Computed values

## orthorhombic Cd1 O4 Sn1 Zn1 (Pmma)
MS2 results
calculated minimum direct energy gap: 0.826 eV

## B3As2Sb (Imm2), +2.4% biaxial strain in the (010) plane
TASK results
calculated minimum direct energy gap: 1.812 eV

## monoclinic Ba1 O4 W1 (P2₁/m)
DFT (LDA) results
calculated minimum direct energy gap: 2.473 eV

## monoclinic Au1 Cl4 Tl1 (C2/m)
PBE0 results
calculated minimum direct energy gap: 3.242 eV

## triclinic Bi4 O11 Ta2 (P1̄)
DFT-HSE06 results
calculated minimum direct energy gap: 4.026 eV

## trigonal Cd1 Mg1 O6 Zn4 (P3), +3% biaxial (0001) strain at constant perpendicular cell length
DFT-HSE06 results
calculated minimum direct energy gap: 2.445 eV
average in-plane stress (tensile positive): 8.161 GPa

## K2Se5 (C2/m)
DFT-HSE06 results
calculated minimum direct energy gap: 1.898 eV

## cubic Li1 Nb1 Rh1 Tl1 (F4̄3m)
HSE12s results
calculated minimum direct energy gap: 1.344 eV

## hexagonal Cl2 Cs1 Hg1 N1 O3 (P6₃/mmc), (101̄0) plane strained biaxially by -0.5%
HSE12s results
calculated minimum direct energy gap: 5.268 eV
observed: unstrained Cl2 Cs1 Hg1 N1 O3 (P63/mmc): band gap 3.1 eV

## Cd5BeS3Se3 (P3m1)
DFT-HSE06 results
calculated minimum direct energy gap: 1.765 eV

## hexagonal N (P6₃/mmc)
rev-vdW-DF2 results
calculated minimum direct energy gap: 6.984 eV
observed: N2 (Pa-3): optical gap 8.5 eV (film, 6 K, VUV absorption)

## Sc3AlN4 (C2/m)
WC results
calculated minimum direct energy gap: 1.284 eV

## tetragonal Al3 Ga1 N4 (P4̄m2)
evGW0@PBEsol results
calculated minimum direct energy gap: 4.894 eV
observed: Al0.75Ga0.25N (alloy, wurtzite, P63mc): band gap 5.25 eV (film, 300 K, deep-UV photoluminescence)

## CdAg2ZrS4 (I-4), on the lattice of CdAg2TiS4
DFT-HSE06 results
calculated minimum direct energy gap: 3.063 eV

## orthorhombic O1 Sn1(010) (P2₁2₁2₁), 13.6 Å thick
DFT-HSE06 results
calculated minimum direct energy gap: 1.768 eV
observed: bulk O1 Sn1 (P4/nmm): smallest direct gap 2.27 eV

## Cu2ZnSiO4 (I-4)
DFT-HSE06 results
remark: doubtful
calculated minimum direct energy gap: 1.396 eV

## orthorhombic Ag1 Se2 Y1 (P2₁2₁2₁)
DFT-HSE06 results
calculated minimum direct energy gap: 2.096 eV

## orthorhombic Cd1 Pb3 Se4 (Amm2), under 1 GPa
M08-SO results
calculated minimum direct energy gap: 2.893 eV
median energy of optical excitations: 5.239 eV

## orthorhombic As1 Ca2 Cl1 Mg2 Se2 (Imm2)
DFT-HSE06 results
calculated minimum direct energy gap: 2.531 eV

## monoclinic K2 Na2 O4 Sn1 (C2/m), using the K₂Na₂PbO₄ cell parameters
TASK results
calculated minimum direct energy gap: 3.427 eV

## Li2AgAsS4 (I-42m), +4.5% biaxial strain in the (100) plane
DFT-HSE06 results
calculated minimum direct energy gap: 2.748 eV

## stannite Cu₂CdSiTe₄ (I4̄2m)
HSE12s results
calculated minimum direct energy gap: 1.424 eV
m_h* (harmonic average over directions): 0.242 m0

## rhombohedral Hg4 Mg3 Se7 (R3m), R3m configuration, 14% heteroatomic pairs
DFT-HSE06 results
calculated minimum direct energy gap: 0.502 eV

## ZrPbO4 (I-4m2)
DFT (LDA) results
calculated minimum direct energy gap: 2.028 eV